Calculated properties

When rock salt strontium sulphide (SrS) is calculated with PBEsol, quasi-harmonic to first order, at constant pressure, the isobaric heat capacity Cp at room temperature (PBEsol) is 48.2 J/(mol K). When it is measured, the heat capacity is 48.7 J/(mol K) (298 K).
We ran PBEsol on CuIr₃ (Pm3̄m) and found that its directionally averaged linear coefficient of thermal expansion (CTE) at room temperature is 8.526 10⁻⁶/K, its average Grüneisen parameter at room temperature is 2.697, its isobaric heat capacity at room temperature is 101.84 J/(mol K) and its entropy at 298.15 K is 154.00 J/(mol K).
We ran PBEsol on hexagonal LaCl3 (P63/m) and found that its minimum optical phonon frequency ω_min at the Γ point (imaginary modes negative) is 83.18 cm-1, its directionally averaged linear coefficient of thermal expansion (CTE) at room temperature is 17.25 10⁻⁶/K, its average Grüneisen parameter at room temperature is 1.184, its isobaric heat capacity at room temperature is 96.48 J/(mol K) and its entropy at 298.15 K is 138.32 J/(mol K). Measurements on it find a heat capacity of 98.04 J/(mol K) (298 K, adiabatic calorimetry) and a standard entropy of 137.6 J/(mol K) (298.15 K, calorimetric value).
When Ru2Pt (P-3m1) is calculated with PET-OMAD-S (machine-learned potential), the entropy at 298.15 K is 96.18 J/(mol K).
When CuZn (Pnma) is calculated with PBEsol, quasi-harmonic to first order, at constant pressure, the isobaric heat capacity Cp at room temperature (PBEsol) is 49.6 J/(mol K). In the lab, CuZn (Pm-3m) shows a heat capacity of 49.2 J/(mol K) (298 K).
When NaYCu₂O₄ (P4/mmm) is calculated with r²SCAN, harmonic, the first phonon band gap edge ratio from r2SCAN (upper/lower, 1 when there is no gap) is 1, the r2SCAN zero-point vibrational energy is 54.7 meV atom⁻¹ and the vibrational contribution to the entropy at 298 K using the r²SCAN functional is 178.4 J/(mol K).
When Co₇Mo₉N₁₆ (P3̄m1) is calculated with a learned potential, harmonic, at constant volume, on a structure that the potential relaxed and DFT didn't, the harmonic phonon heat capacity at 298 K calculated with a machine-learned potential is 582 J/(mol K).
When Ca₃Y₅Al₄ (P4/mmm) (element: Ca) is calculated with PET-MAD, harmonic, at constant volume, on a structure that the potential relaxed and DFT didn't, the harmonic phonon heat capacity at 298 K calculated with a machine-learned potential is 284 J/(mol K).
We ran a learned potential, harmonic, at constant volume, on a structure that the potential relaxed and DFT didn't on Pd₈Pt₁₁Zn₅ (P4/mmm) and found that its harmonic phonon heat capacity at 298 K calculated with a machine-learned potential is 574 J/(mol K).
We ran PBEsol on aurostibite (gold diantimonide) (AuSb2) (at 2 GPa) and found that its minimum optical phonon frequency ω_min at the Γ point (imaginary modes negative) is 38.60 cm-1, its directionally averaged linear coefficient of thermal expansion (CTE) at room temperature is 8.145 10⁻⁶/K, its average Grüneisen parameter at room temperature is 1.417, its isobaric heat capacity at room temperature is 74.34 J/(mol K) and its entropy at 298.15 K is 131.88 J/(mol K). Experiment gives AuSb2 (Pa-3) at ambient pressure a heat capacity of 79.5 J/(mol K) (298 K) and a standard entropy of 119.2 J/(mol K) (298 K).
When hawleyite (cadmium(II) sulfide) (CdS) is calculated with PET-OMAD-S (machine-learned potential), the directionally averaged linear coefficient of thermal expansion (CTE) at room temperature is 3.493 10⁻⁶/K, the average Grüneisen parameter at room temperature is 0.406, the isobaric heat capacity at room temperature is 46.42 J/(mol K) and the entropy at 298.15 K is 72.96 J/(mol K). In the lab, CdS (P63mc) shows a Grüneisen parameter of 0.49 (298 K) and a heat capacity of 47.3 J/(mol K) (298.15 K, evaluated compilation). In the lab, CdS (wurtzite, P63mc) shows a linear thermal expansion coefficient of 4 10⁻⁶/K and a standard entropy of 71 J/(mol K) (298 K).
When rock salt lithium iodide (LiI) is calculated with PBEsol, the directionally averaged linear coefficient of thermal expansion (CTE) at room temperature is 45.53 10⁻⁶/K, the average Grüneisen parameter at room temperature is 2.011, the isobaric heat capacity at room temperature is 51.72 J/(mol K) and the entropy at 298.15 K is 82.72 J/(mol K). Experiment gives it a linear thermal expansion coefficient of 56 10⁻⁶/K (273 to 350 K), a Grüneisen parameter of 2.19 (NaCl structure, from thermal data), a heat capacity of 11.97 cal/(mol K) (298 K) and a standard entropy of 87 J/(mol K) (298 K).
When ZrOsSb (F4̄3m) is calculated with PET-OMAD, quasi-harmonic to first order, at constant pressure (on a structure that the potential relaxed and DFT didn't), the constant-pressure heat capacity at room temperature from a machine-learning potential is 73.2 J/(mol K).
We ran a learned potential, harmonic, on a structure that the potential relaxed and DFT didn't on Na2CN2 (I4/mmm) and found that its MLIP ratio of the top to the bottom of the first phonon gap (1 if gapless) is 1.99, its zero-point energy from a machine-learned potential is 85.2 meV atom⁻¹ and its MLIP vibrational entropy S_vib at 298 K is 110.5 J/(mol K).
We ran PBEsol, quasi-harmonic to first order, at constant pressure, with the electrons' part, if any on CsAgTeBr (P4/nmm) and found that its isobaric heat capacity Cp at room temperature (PBEsol) is 102.4 J/(mol K).
When BaMg₂Sb₂ (C2/m) is calculated with PBEsol, the directionally averaged linear coefficient of thermal expansion (CTE) at room temperature is 13.42 10⁻⁶/K, the average Grüneisen parameter at room temperature is 1.271, the isobaric heat capacity at room temperature is 121.15 J/(mol K) and the entropy at 298.15 K is 195.20 J/(mol K).